Calculations on orthorhombic CdAlPt4Ca4 [Pmmm] with r2SCAN yield a volume of 22 Å^3/atom. With r2SCAN, we obtain for Zr3Ir2PdZnAl2 [Amm2] an average interband dielectric loss factor ε″ over the 800–2500 nm band of 34. With r2SCAN, we obtain for Hf3BN2 [Immm] a mass density of 12.88 g/cm3, an energy above the convex hull of competing phases of 10 meV/atom, a cohesive energy of 7.38 eV atom⁻¹ and a Fermi-level density of states of 0.21 per eV per atom. Calculations on NaBaIF2 [P4mm] with r2SCAN+rVV10 yield a principal EFG component Vzz at the F site of 0.47 ×10²¹ V/m² and an EFG asymmetry (F) of 0.10. Calculations on Al_Zn in stannite InZn2CuS4 [I-42m] with DD-RSH-CAM yield an E(+/0) - E_VBM of 2.68 eV and an E_CBM - E(+/0) of 0.03 eV. Calculations on tetragonal PdRhSrP2 [I-4m2] with r2SCAN yield a principal EFG component Vzz at the P site of 5.00 ×10²¹ V/m² and an EFG asymmetry (P) of 0.08. With r2SCAN, we obtain for Y6As2P3S [C2/m] a closest Y–P contact distance of 2.81 angstrom, a closest Y–As contact distance of 2.86 angstrom and a closest Y–S contact distance of 2.88 angstrom. Calculations on Mn4Si7 [P-4c2] (+0.8% uniaxial strain along [001]) with HSE06 yield a calculated lowest direct band-gap energy E_dir of 1.474 eV. In experiments on Mn4Si7 (P-4c2), the smallest direct gap is 0.9 eV (film, optical absorption).